DFT results

We ran r2SCAN+rVV10 on Fm-3m Pd(100)/I4/mmm Ba2HfS4(001) and found that its minimum atom–atom distance between film and substrate is 2.26 angstrom and its interface dipole is 2.08 eV. When UGe3 [C2/m] is calculated with r²SCAN, the V/N is 20.1 Å3/atom. In experiments on UGe3 (Pm-3m), the volume is 18.60 Å³/atom (diffraction). We ran r2SCAN+rVV10 on Fm-3m VH2(110)/P4_2/mnm GeO2(110) and found that its minimum atom–atom distance between film and substrate is 1.94 angstrom and its interface dipole is -2.42 eV. We ran r²SCAN on Nb5S4 [I4/m] and found that its D_calc is 6.33 g/cm3, its formation energy with respect to competing phases is 12 meV/atom, its cohesive energy (E_coh) is 5.91 eV per atom and its density of states at the Fermi energy is 0.53 per eV per atom.